[r²SCAN] AlSI [P2_1/m], (001) slab: surface ionization energy = 5.78 eV
[vdW-DF3-opt2] NbWS4 [P-6m2]: energy of formation = -1.01 eV/atom
[LDA] GaMnGe [P4/nmm], +1.5% shear strain between [110] and [001]: net moment = 0.67 μB/atom; vs observed: unstrained GaMnGe (P4/nmm): saturation moment per atom = 0.5533 μB (4.2 K, saturation magnetization)
[r²SCAN] InMnCu2 [Fm-3m]: shear modulus = 37 GPa, Young's modulus = 101 GPa
[r²SCAN] ZrPdPtIn [F-43m]: energy of formation = -0.86 eV/atom
[r²SCAN] HfPb4Ba2O8 [I4/mmm], at 3 GPa: volume = 18.3 Å³/atom
[r²SCAN] InPdBa4 [C2/c]: calculated band gap = 0.00 eV
[r²SCAN] AuBaF6 [C2/m]: electrons per atom (filled shells, Ba 5p) = 6.0, band centre from the valence band top (filled shells, Ba 5p) = -10.00 eV, electrons per atom (filled shells, Au 5d) = 8.3, band centre from the valence band top (filled shells, Au 5d) = -4.35 eV, electrons per atom (filled shells, F 2p) = 5.6, band centre from the valence band top (filled shells, F 2p) = -2.76 eV